First-principles data

compound	space group	functional	formation enthalpy [eV per atom]	experiment
LiN₃	C2/m, monoclinic	r2SCAN+D4	-0.2	formation enthalpy 10.79 kJ/mol (thermochemical measurement)